Simulation summary

When scheelite-type BaWO4 (space group I41/a) is calculated with HSEsol, the bulk modulus is 65 GPa. In the lab, it shows a bulk modulus of 57 GPa (scheelite, powder x-ray diffraction under pressure).

We ran r²SCAN on antiperovskite AlCo₃C and found that its bulk modulus is 224 GPa.

When RhNbP (space group Pnma) is calculated with r²SCAN, the bulk modulus is 246 GPa.

We ran r²SCAN on BaMn6Fe2Ga2As2 (space group I4/mmm) and found that its bulk modulus is 72 GPa.

When cobalt(II) pyroarsenate (space group Cm) is calculated with r2SCAN+U, the bulk modulus is 108 GPa.

We ran r²SCAN on Nd₂PbSi₂S₈ (space group Cc) and found that its bulk modulus is 45 GPa.

When Zn₅MgCa₆ (space group Cmmm) is calculated with r²SCAN, the bulk modulus is 34 GPa.

When AlPd₂La₂ (space group Immm) is calculated with r²SCAN, the bulk modulus is 82 GPa.

When LuCa₃NP₂ (space group Immm) is calculated with MACE-MPA-0 (machine-learned potential), the bulk modulus is 64 GPa.

We ran r²SCAN on Zn₂La₃Ge₂ (space group Immm) and found that its bulk modulus is 65 GPa.

We ran r2SCAN+rVV10 on NbAgF₆ (space group R3̄) and found that its bulk modulus is 20 GPa.

We ran r2SCAN+U on MgNi₂B₂O₆ (space group Pnnm) and found that its bulk modulus is 160 GPa.

When Ag₂SrO₃ (space group Pmmn) is calculated with r²SCAN, the bulk modulus is 57 GPa.

We ran r2SCAN+rVV10 on Ta3WSeS7 (space group R3m) and found that its bulk modulus is 55 GPa.

We ran r2SCAN+rVV10 on seleninyl difluoride (space group Pca2₁) and found that its bulk modulus is 16 GPa.

We ran PET-OMat-S (machine-learned potential) on AgPdRhZr (space group Pmmm) and found that its bulk modulus is 161 GPa.

When Hf₈CN (space group Fm3̄m) is calculated with HSE06, the bulk modulus is 141 GPa.

We ran r²SCAN on ZnRhZrSc (space group P4mm) and found that its bulk modulus is 120 GPa.

When Pd₂Ni₂Si (space group Cmmm) ((1,1) superlattice) is calculated with PET-OMat-S (machine-learned potential), the bulk modulus is 161 GPa.

We ran PET-OMAD-S (machine-learned potential) on MgCaSe₂ (space group R3̄m) and found that its bulk modulus is 53 GPa.

When TiHfP (space group P6̄2m) is calculated with r²SCAN, the bulk modulus is 169 GPa.

When MoKRb₂F₆ (space group Fm3̄m) is calculated with r2SCAN+U, the bulk modulus is 39 GPa.

We ran r²SCAN on Pd5Si (space group C2/m) and found that its bulk modulus is 176 GPa.

When NaSeO₄ (space group P1̄) is calculated with GGA-PBEsol, the bulk modulus is 28 GPa.